When As2CaHK3O8 (No. 12) is calculated with hybrid DFT (HSE06), the computed minimum direct band gap is 5.97 eV and the computed Eg (with SOC) is 5.97 eV.
We ran hybrid DFT (HSE06) on Ac6NpO12 (No. 148) and found that its computed minimum direct band gap is 3.69 eV.
When NbI5 (niobium pentaiodide) (No. 2) (r2SCAN+rVV10 optimized structure) is calculated with DD-r2SCANH with spin-orbit coupling, the computed minimum direct band gap is 1.27 eV.
We ran DFT (r2SCAN) on Ba3Y4O9 (R32) and found that its computed minimum direct band gap is 3.88 eV. Experiment gives Ba3Y4O9 (R3) a band gap of 5.59 eV (powder, diffuse reflectance).
When Cu2O4Sr (No. 69) is calculated with HSE06+D3, the computed minimum direct band gap is 2.88 eV, the computed Eg (with SOC) is 2.44 eV, the ρ is 4.91 g/cm³ and the formation energy with respect to competing phases is 41 meV/atom.
We ran hybrid DFT (HSE06) on Ac2BrNSe (No. 12) and found that its computed minimum direct band gap is 2.56 eV, its computed Eg (with SOC) is 1.91 eV and its computed direct band gap with SOC is 2.53 eV.
We ran r2SCAN+rVV10 on Ba2Te3 (No. 2) and found that its computed minimum direct band gap is 1.06 eV and its computed Eg (with SOC) is 1.03 eV.
When Hg2CdTe2S (I-4m2) is calculated with hybrid DFT (HSE06), the computed minimum direct band gap is 0.48 eV.
When FeI12Tb7 (No. 148) is calculated with hybrid DFT (HSE06) (remark: 4f levels left out), the computed minimum direct band gap is 0.58 eV.
When CsLu5Se8 (No. 12) is calculated with hybrid DFT (HSE06), the computed minimum direct band gap is 2.55 eV, the computed Eg (with SOC) is 2.21 eV and the computed direct band gap with SOC is 2.41 eV.
When Mg3MnN3 (No. 194) is calculated with hybrid DFT (HSE06), the computed minimum direct band gap is 1.66 eV.
When GeO4Ti (No. 113) is calculated with hybrid DFT (HSE06), the computed minimum direct band gap is 3.26 eV and the computed Eg (with SOC) is 3.26 eV.